First-principles data

Q: What does r²SCAN give for orthorhombic yttrium vanadium sulfide (YVS₃) (Pnma) (temp. 600 K)?
A: The a-axis lattice thermal conductivity of a single 100 nm grain is 1.5 W/(m K), the intragranular κ_lat along the b axis (grain size 100 nm) is 1.3 W/(m K) and the intragranular κ_lat along the c axis (grain size 100 nm) is 1.1 W/(m K).

Q: What does r2SCAN+U+rVV10 give for monoclinic potassium manganese indium chloride (KMnInCl₄) (P2₁/m)?
A: The spacing between the uppermost valence band and the next one of like spin is 0.01 eV.

Task: estimate the r²SCAN result for a cubic intermetallic Fe₃Pt(111) slab (Fm3̄m) (top layer a half-occupied layer of Fe, then Fe and Pt).
Answer: work function Φ 4.0 eV

Q: What does r2SCAN+rVV10 give for Ge2S3 (Pnma)?
A: The ΔHf is -0.3 eV/atom.

Task: estimate the r²SCAN result for orthorhombic lanthanum platinum zinc phosphide (La₂Pt₆ZnP) (Pmmn).
Answer: calculated fundamental gap including spin–orbit effects 0.00 eV

Task: estimate the r2SCAN+rVV10 result for tetragonal intermetallic CaAgBi₂ (P4/nmm) (remark: metallic, and in good metals electrons carry most of the heat).
Answer: K/G 2.74, longitudinal wave speed cL 2.89 km/s, shear wave velocity 1.43 km/s, average elastic wave velocity vm 1.61 km/s, Debye temperature TD 160 K and κL,min 0.36 W/(m K)

Task: estimate the r²SCAN result for orthorhombic intermetallic Ti₄PtZn₃ (Pmma).
Answer: density of states at the Fermi level with spin-orbit coupling 0.61 per eV per atom and cohesive energy including spin-orbit coupling 3.95 eV/atom

Task: estimate the r²SCAN result for the neutral point defect V_Tl in monoclinic TlCuPO₄ (C2/c) (under thallium-rich conditions).
Answer: defect formation energy (no ionic relaxation) 3.33 eV

Task: estimate the HSE result for Y5ScN6 (C2/m).
Answer: calculated E_gap 1.1 eV

Q: What does r2SCAN+rVV10 shifted to the HSE06 gap give for rhombohedral thallium lanthanum selenide (TlLaSe₂) (R3̄m)?
A: The long-wavelength refractive index is 2.69, the ion-clamped dielectric constant is 7.25, the refractive index at a wavelength of 589 nm is 2.96, the Δn(λ → ∞) is 0.007, the birefringence at 589 nm is 0.009 and the E_onset (direct absorption, α = 1/μm) is 2.76 eV.

Task: estimate the r²SCAN result for B_N–N_B in h-boron nitride.
Answer: metastable acceptor level (0/-) above Ev 4.60 eV and metastable double acceptor level (-/2-) above Ev 0.26 eV

Q: What does r²SCAN give for orthorhombic europium titanium nitride (EuTiN₂) (Pmmn)?
A: The average volume of europium atoms by Bader partitioning is 18.1 Å3, the average volume of titanium atoms by Bader partitioning is 7.9 Å3 and the average volume of nitrogen atoms by Bader partitioning is 14.6 Å3.

Task: estimate the r²SCAN result for the (0001) facet of rhombohedral titanium platinum gold carbide (Ti₁₂Pt₂Au₄C₉) (R3̄m).
Answer: specific surface energy 0.8 J/m^2

Q: What does r2SCAN+rVV10 give for monoclinic ordered CaTe₀.₂₅Se₀.₇₅ (P2/c)?
A: The electron band mass is 0.40 m₀.

Q: What does r²SCAN give for monoclinic palladium selenide (Pd₃Se₂) (C2/c) (remark: elastically unstable)?
A: The elastic stiffness constant C46 is 14.2 GPa.

Q: What does r2SCAN with HSE06 band edges give for the point defect Si_S in hexagonal La₃AgSiS₇ (P6₃) (Wyckoff 6c, x = 0.09, y = 0.26, z = 0.52) (remark: further charges may be stable)?
A: The spectral width of the emission at room temperature (h⁺ capture, initial q = 0) is 0.36 eV.

Task: estimate the r2SCAN with HSE06 band edges result for the point defect Hᵢ in rhombohedral Ba₂MgC₆O₆N₆ (R3̄) (under the most favorable growth conditions for the defect).
Answer: formation energy (charge +1, Fermi level at VBM) -1.73 eV, formation energy (charge 0, Fermi level at VBM) 2.64 eV and formation energy (charge -1, Fermi level at VBM) 5.85 eV

Q: What does r2SCAN+U give for BiNiTeO6 (P-31c)?
A: The Bi 6s contribution to N(EF) in states per eV per Bi atom is 0.034, the Bi 6p contribution to N(EF) in states per eV per Bi atom is 0.029, the Ni 3d contribution to N(EF) in states per eV per Ni atom is 0.52, the Te 5s contribution to N(EF) in states per eV per Te atom is 0.002, the Te 5p contribution to N(EF) in states per eV per Te atom is 0.008 and the O 2p contribution to N(EF) in states per eV per O atom is 0.21.

Q: What does PET-OMat-S (machine-learned potential) give for PdNiSn4 (R-3m) (remark: without LO-TO splitting)?
A: The highest-frequency Γ mode without LO–TO splitting is 144 cm-1.

Task: estimate the r²SCAN result for the (100) surface of La5Ru3Al2 (I213) (ending in La over La2Ru2 and, on the other side, ending in 2 La over Ru).
Answer: mean E_surf 1.12 J/m^2 and average of the principal surface stresses (mean of both faces, tension positive) 0.6 N/m

Task: estimate the r2SCAN+U result for CaGa2MoO6 (C2/c).
Answer: K/G 2.91, longitudinal wave speed cL 6.80 km/s, shear wave velocity 3.30 km/s, average elastic wave velocity vm 3.71 km/s, Debye temperature TD 477 K and κL,min 1.4 W/(m K)

Q: What does r²SCAN give for the 99Ru Mössbauer spectrum of monoclinic intermetallic Sc₆RuAl₃ (P2₁/m)?
A: The chemical isomer shift of Ru relative to ruthenium metal is 0.02 mm/s, the ruthenium nuclear quadrupole coupling e²Qq is -0.49 mm/s, the EFG tensor eigenvalue Vzz for Ru is -6.27 ×10²¹ V/m² and the asymmetry parameter of the electric field gradient at Ru is 0.78.

Task: estimate the GGA-PBEsol result for the point defect In_Ca (site 3 of 3) in monoclinic calcium zinc oxide (Ca₅ZnO₆) (C2/m) (substituted fraction x = 1/20).
Answer: ΔE_sub 4.7 eV

Q: What does r2SCAN with HSE06 band edges give for Te on Sb's site in La3Cu3Sb4 (I-43d) (in the growth that favours it most)?
A: The defect formation energy E^f for a mid-gap Fermi level is 0.53 eV.

Experimentally, Cu2WO4 (P1) has a band gap of 1.97 eV (powder, diffuse reflectance).
Q: What does r2SCAN + spin-orbit coupling give for triclinic copper tungsten oxide (Cu₂WO₄) (P1̄)?
A: The r²SCAN bandgap including SOC is 1.25 eV.

Q: What does r²SCAN give for the 99Ru Mössbauer spectrum of Ca2RuPtN (P4/mmm)?
A: The chemical isomer shift of Ru relative to ruthenium metal is -0.13 mm/s, the ruthenium nuclear quadrupole coupling e²Qq is -1.41 mm/s, the EFG tensor eigenvalue Vzz for Ru is -18.2 ×10²¹ V/m² and the asymmetry parameter of the electric field gradient at Ru is 0.00.

Task: estimate the r²SCAN result for monoclinic potassium cobalt chromium selenide (KCoCrSe₃) (P2₁/m).
Answer: net magnetic moment μ 0.0 μB per atom

Q: What does r²SCAN give for tetragonal niobium silicide (Nb₃Si) (I4̄) (temp. 600 K) (remark: metallic, and in good metals electrons carry most of the heat; the lattice part leaves out scattering by electrons, so may be too high)?
A: The κL,a is 2.9 W/(m K), the κL along b is 2.9 W/(m K) and the κph ∥ c is 4.3 W/(m K).

Q: What does r2SCAN+rVV10 give for triclinic lithium lead protactinium chloride (Li₂PbPaCl₈) (P1̄)?
A: The absolute value of the spin moment μS at the Pa site (SOC included) is 0.85 μ_B and the total spin moment M_spin with spin–orbit coupling (SOC) is 0.94 μB per formula unit.

Task: estimate the r²SCAN result for tetragonal intermetallic TaW₇ (P4/mmm).
Answer: cell length a 4.505 Å, cell parameter along the c axis 6.373 Å, D_calc 18.84 g/cm3 and average distance from each atom to its closest neighbor 2.755 Å

Task: estimate the r²SCAN result for LaFe2B2 (I4/mmm).
Answer: absorption cross section per unit volume of a small sphere in water from 400 to 700 nm 14 μm²/μm³ and absorption cross section per unit volume of a small sphere in water from 700 to 1350 nm 7.0 μm²/μm³

Task: estimate the r2SCAN+rVV10 result for monoclinic Ga₂InNAs₂ (Cm).
Answer: near-Fermi-level density of states (DOS, window half-width ≈ 0.4 eV) 0.057 states/eV per atom